DFT results

According to r²SCAN+rVV10, the lanthanum bismuth telluride La4BiTe3 (I4/mmm) has a bulk modulus B of 59 GPa.
At the r²SCAN+rVV10 level, intermetallic Sr3Ca4Bi4 (Immm) shows a bulk modulus B of 33 GPa.
According to PET-OMat-S (machine-learned potential), HfZrCdC (C2/m) (2 + 2 superlattice) has a bulk modulus B of 112 GPa.
According to r²SCAN+U+rVV10, the rubidium cobalt iodide Rb2CoI4 (P21/m) has a bulk modulus B of 12 GPa.
At the r2SCAN level, intermetallic SrAlSn (P3m1) shows a bulk modulus B of 43 GPa.
At the PET-MAD-S 1.6 (machine-learned potential) level, intermetallic Ti4ZnRh (P4/nmm) (SL with (m, n) = (2, 2)) shows a bulk modulus B of 124 GPa.
According to r2SCAN, intermetallic Mg5AuIn4 (P4/mmm) has a bulk modulus B of 51 GPa.
According to r2SCAN, Sc3TeSe2 (Immm) has a bulk modulus B of 79 GPa.
According to r2SCAN, CaZrIrO6 (P-31c) has a bulk modulus B of 105 GPa.
At the r²SCAN+rVV10 level, C24H20AlCl4P (I-4) shows a bulk modulus B of 12 GPa.
According to r2SCAN, K(HF)(H2PO4) (P21/c) has a bulk modulus B of 20 GPa.
At the r2SCAN level, Sc3Fe7Ga2 (R-3m) shows a bulk modulus B of 113 GPa.
According to r2SCAN, the cerium rhodium arsenide CeRhAs (Pnma) has a bulk modulus B of 105 GPa. Measurements on it find a bulk modulus of 70 GPa (250 K, synchrotron powder XRD in a diamond anvil cell to 2.5 GPa).
At the r²SCAN+rVV10 level, intermetallic NbNiOs (P63/mmc) shows a bulk modulus B of 291 GPa.
At the r2SCAN level, the yttrium silver sulfide YAgS2 (P2/m) shows a bulk modulus B of 55 GPa.
According to r2SCAN, Pd3B (Imm2) has a bulk modulus B of 172 GPa.